1. tetragonal AgPt (No. 129): r2SCAN lowest q = 0 optical phonon frequency ν$_{opt}$ (minus sign if imaginary) 75.29 cm⁻¹, mean linear expansion coefficient α at 300 K 13.01 ppm/°C, Grüneisen constant γ at 300 K 2.582, C$_p$ at 300 K 50.94 J/(mol K), S(298.15 K) 83.24 J/(mol K)
2. cubic Ca$_2$AuSb (No. 225): PBEsol lowest q = 0 optical phonon frequency ν$_{opt}$ (minus sign if imaginary) 39.12 cm⁻¹, mean linear expansion coefficient α at 300 K 20.73 ppm/°C, Grüneisen constant γ at 300 K 1.961, C$_p$ at 300 K 100.40 J/(mol K), S(298.15 K) 184.64 J/(mol K)
3. monoclinic NbP$_2$ (niobium diphosphide) (No. 12): PBEsol lowest q = 0 optical phonon frequency ν$_{opt}$ (minus sign if imaginary) 165.9 cm⁻¹, mean linear expansion coefficient α at 300 K 5.189 ppm/°C, Grüneisen constant γ at 300 K 1.131, C$_p$ at 300 K 64.23 J/(mol K), S(298.15 K) 62.58 J/(mol K)
4. otavite (CdCO3) (R-3c), at 3 GPa: r2SCAN lowest q = 0 optical phonon frequency ν$_{opt}$ (minus sign if imaginary) 77.22 cm⁻¹, mean linear expansion coefficient α at 300 K 5.844 ppm/°C, Grüneisen constant γ at 300 K 0.834, C$_p$ at 300 K 80.00 J/(mol K), S(298.15 K) 94.45 J/(mol K); vs measured: CdCO3 (R-3c) at ambient pressure: heat capacity 82.4 J/(mol K) (298 K), standard entropy 103.9 J/(mol K) (298.15 K, adiabatic calorimetry); CdCO3 (calcite type, R-3c) at ambient pressure: linear thermal expansion coefficient -2.13 10⁻⁶/K (in the basal plane, 298 K)
5. tetragonal ZrGeO$_4$ (zirconium germanate) (No. 88), at a pressure of 15 GPa: PBEsol lowest q = 0 optical phonon frequency ν$_{opt}$ (minus sign if imaginary) 163.0 cm⁻¹, mean linear expansion coefficient α at 300 K 2.745 ppm/°C, Grüneisen constant γ at 300 K 0.803, C$_p$ at 300 K 104.28 J/(mol K), S(298.15 K) 90.78 J/(mol K)
6. orthorhombic W$_2$IrPt (No. 65): PBEsol lowest q = 0 optical phonon frequency ν$_{opt}$ (minus sign if imaginary) 82.74 cm⁻¹, mean linear expansion coefficient α at 300 K 6.533 ppm/°C, Grüneisen constant γ at 300 K 2.511, C$_p$ at 300 K 99.04 J/(mol K), S(298.15 K) 147.24 J/(mol K)
7. RuAl7 (Cmmm): PBEsol lowest q = 0 optical phonon frequency ν$_{opt}$ (minus sign if imaginary) 119.3 cm⁻¹, mean linear expansion coefficient α at 300 K 16.10 ppm/°C, Grüneisen constant γ at 300 K 2.220, C$_p$ at 300 K 187.60 J/(mol K), S(298.15 K) 213.12 J/(mol K)
8. Ga4As3Bi (P-43m): PBEsol lowest q = 0 optical phonon frequency ν$_{opt}$ (minus sign if imaginary) 52.25 cm⁻¹, mean linear expansion coefficient α at 300 K 6.867 ppm/°C, Grüneisen constant γ at 300 K 0.781, C$_p$ at 300 K 189.36 J/(mol K), S(298.15 K) 290.88 J/(mol K)
9. orthorhombic Cu$_2$Si (No. 71): PBEsol lowest q = 0 optical phonon frequency ν$_{opt}$ (minus sign if imaginary) 145.2 cm⁻¹, mean linear expansion coefficient α at 300 K 18.01 ppm/°C, Grüneisen constant γ at 300 K 2.483, C$_p$ at 300 K 73.05 J/(mol K), S(298.15 K) 94.02 J/(mol K)
10. cubic Ni$_2$Si (dinickel silicide) (No. 225): PBEsol lowest q = 0 optical phonon frequency ν$_{opt}$ (minus sign if imaginary) 248.9 cm⁻¹, mean linear expansion coefficient α at 300 K 8.622 ppm/°C, Grüneisen constant γ at 300 K 1.573, C$_p$ at 300 K 67.20 J/(mol K), S(298.15 K) 73.83 J/(mol K); vs measured: Ni2Si (Pnma): linear thermal expansion coefficient 16.5 10⁻⁶/K (298 K), heat capacity 16.8 cal/(mol K) (293 K)
11. tetragonal Zr$_2$Si (dizirconium silicide) (No. 140): PET-OMAD-S (machine-learned potential) lowest q = 0 optical phonon frequency ν$_{opt}$ (minus sign if imaginary) 134.6 cm⁻¹, mean linear expansion coefficient α at 300 K 9.067 ppm/°C, α$_{⊥c}$(300 K) 5.900 ppm/°C, linear thermal expansion coefficient parallel to the c axis at 300 K 15.40 ppm/°C, Grüneisen constant γ at 300 K 1.525, C$_p$ at 300 K 69.60 J/(mol K)
12. CuHf2Sb3 (P-4m2): r2SCAN lowest q = 0 optical phonon frequency ν$_{opt}$ (minus sign if imaginary) 62.20 cm⁻¹, mean linear expansion coefficient α at 300 K 11.92 ppm/°C, Grüneisen constant γ at 300 K 1.909, C$_p$ at 300 K 150.48 J/(mol K), S(298.15 K) 248.22 J/(mol K)
13. MoRh (P4/mmm): PBEsol lowest q = 0 optical phonon frequency ν$_{opt}$ (minus sign if imaginary) 153.4 cm⁻¹, mean linear expansion coefficient α at 300 K 7.147 ppm/°C, α$_{⊥c}$(300 K) 6.237 ppm/°C, linear thermal expansion coefficient parallel to the c axis at 300 K 8.968 ppm/°C, Grüneisen constant γ at 300 K 2.297, C$_p$ at 300 K 48.52 J/(mol K)
14. cubic Ca$_2$AuAs (No. 225): PET-OMAD-S (machine-learned potential) lowest q = 0 optical phonon frequency ν$_{opt}$ (minus sign if imaginary) 69.08 cm⁻¹, mean linear expansion coefficient α at 300 K 19.80 ppm/°C, Grüneisen constant γ at 300 K 1.805, C$_p$ at 300 K 99.60 J/(mol K), S(298.15 K) 170.84 J/(mol K)
15. hexagonal potassium bismuthide (K3Bi) (No. 194): PET-OMAD-S (machine-learned potential) lowest q = 0 optical phonon frequency ν$_{opt}$ (minus sign if imaginary) 28.32 cm⁻¹, mean linear expansion coefficient α at 300 K 35.64 ppm/°C, α$_{⊥c}$(300 K) 42.19 ppm/°C, linear thermal expansion coefficient parallel to the c axis at 300 K 22.55 ppm/°C, Grüneisen constant γ at 300 K 1.210, C$_p$ at 300 K 102.32 J/(mol K)
16. AgCo2Al3 (P4/mmm): PET-OMAD-S (machine-learned potential) lowest q = 0 optical phonon frequency ν$_{opt}$ (minus sign if imaginary) 74.59 cm⁻¹, mean linear expansion coefficient α at 300 K 13.04 ppm/°C, Grüneisen constant γ at 300 K 1.893, C$_p$ at 300 K 135.96 J/(mol K), S(298.15 K) 155.40 J/(mol K)